Measurements on ZnTa2O6 (Pbcn) find a static permittivity of 38 (ceramic, microwave frequency). We ran r²SCAN on ZnTa2O6 (space group P42/mnm) and found that its low-frequency dielectric constant is 39.3. When CdCoTe2 (space group Cm) is calculated with PET-OMat-S (machine-learned potential) (remark: doubtful), the average volume per atom is 30.7 Å³/atom. When Ge3Si3N8 (space group Pm) is calculated with WC, the calculated Eg (direct) is 3.285 eV. When BiHfTaO6 (space group Pna2_1) is calculated with r²SCAN, the calculated minimum direct band gap is 4.08 eV. When Zn2FeO3 (space group Cmc2_1) (start: HSE06) is calculated with G0W0 from HSE06, the HSE06+G0W0 band gap is 1.32 eV, the minimum spin-conserving direct band gap (HSE06+G0W0) is 1.40 eV, the splitting between majority- and minority-spin conduction band edges in HSE06-based G0W0 is 0.00 eV and the valence band edge spin splitting (HSE06+G0W0) is 0.00 eV. When K5AuAsP (space group P6_3mc) is calculated with MS2, the calculated energy gap is 0.83 eV. When Mo3CoB3 (space group Cmcm) is calculated with r²SCAN, the average volume per atom is 10.2 Å³/atom. When MnCoRhSi (space group F-43m) is calculated with GGA-PBE, the magnetic moment per atom is 1.25 μB/atom. We ran PBEsol, from the optical spectrum on Li2MgPb3 (space group P4/mmm) (wavelength: 633, thickness: 10) and found that its ħω_p (Drude) is 8.50 eV. When CsAg (space group Fm-3m) is calculated with r²SCAN, the magnetic moment per atom is 0.00 μB/atom. When RuPtAgGa (space group F-43m) is calculated with PET-OMAD-S (machine-learned potential), the lowest optical phonon frequency at Γ (imaginary shown as negative) is 133.3 cm^-1. When antimony sulfochloride (SbSCl) (space group Pnma) is calculated with HSE06+D3, the calculated energy gap is 2.21 eV. We ran r²SCAN on Nb3TaN4 (space group P-6m2) and found that its bulk modulus is 340 GPa. When La3MgN (space group Pm-3m) is calculated with r²SCAN, the line resistivity at 8 nm linewidth and 300 K (square cross-section, r2SCAN) is 56.6 μΩ·cm. When RbAgAl2Se4 (space group P2) is calculated with r²SCAN+rVV10, the average volume per atom is 30.4 Å³/atom. We ran r²SCAN on MoPt2 (space group Immm) and found that its enthalpy of formation is -0.39 eV/atom. When YInN2 (space group R-3m) is calculated with GGA-PBEsol, the lowest optical phonon frequency at Γ (imaginary shown as negative) is 81.75 cm^-1. Experiment gives Na3Hg2 (P42/mnm) a formation enthalpy of -21.9 kcal/mol (298 K). We ran GGA-PBE on Na3Hg2 (space group P4_2/mnm) (no spin) and found that its enthalpy of formation is -0.23 eV/atom. We ran r²SCAN+U on VOF (space group Pmn21) and found that its enthalpy of formation is -2.84 eV/atom. When NaLiBa2H6 (space group Fm-3m) is calculated with HSE, the calculated minimum direct band gap is 3.15 eV. We ran MACE-MPA-0 (machine-learned potential) on Ta2VN3 (space group P-6) and found that its enthalpy of formation is -0.92 eV/atom. We ran rVV10 on a free-standing 2D crystal of SnSb2Te4 (space group R-3m) (1 layer) and found that its cleavage energy Ecl is 0.44 J/m^2. Experiment gives unstrained GaAs (F-43m) a highest zone-centre phonon of 267.5 cm⁻¹ (zone-centre TO phonon). We ran GGA-PBEsol on gallium monoarsenide (GaAs) (+2.4% uniaxial strain along [110]) (remark: without LO-TO splitting) and found that its maximum zone-center phonon frequency (no LO-TO splitting) is 267 cm^-1. We ran GGA-PBE on Ce2Os3Ir (space group P63/mmc) and found that its mass per unit volume is 15.60 g/cm3, its energy relative to competing phases is 22 meV atom⁻¹, its crystal binding energy relative to isolated atoms is 7.24 eV/atom and its density of states at the Fermi level is 1.28 per eV per atom. We ran MEAM (force field) on B1 niobium(IV) carbide (-1.2% uniaxial strain along [110]) and found that its strain energy Es is 2.347 meV atom⁻¹ and its longitudinal stress in uniaxial tension (+) or compression (−) is -5.280 GPa. We ran r²SCAN on K2Si3S7 (space group P1) and found that its magnetic moment per atom is 0.00 μB/atom. We ran GGA-PBEsol on LaCu2Al2 (space group I4/mmm) and found that its calculated energy gap is 0.00 eV. When Li2CuBr2Cl (space group P3m1) is calculated with r²SCAN+rVV10, the enthalpy of formation is -1.37 eV/atom. We ran HSE on K2NbVS4 (space group Pmma) and found that its calculated minimum direct band gap is 1.32 eV. When Y3Pa2Ir3 (space group P6_3/mcm) is calculated with r²SCAN, the mass per unit volume is 11.82 g/cm3, the energy relative to competing phases is 67 meV atom⁻¹, the crystal binding energy relative to isolated atoms is 6.55 eV/atom and the density of states at the Fermi level is 1.26 per eV per atom. We ran r²SCAN+rVV10 on Cs2CuPdF6 (space group I4/mmm) and found that its mass per unit volume is 5.79 g/cm3 and its crystal binding energy relative to isolated atoms is 3.82 eV/atom. We ran HSE on NaTa(BO3)2 (space group P-3) and found that its electronic dielectric constant is 2.70, its frequency of the lowest-lying optic mode at the zone centre is 94 cm^-1 and its maximum zone-center phonon frequency with LO-TO splitting is 1467 cm^-1.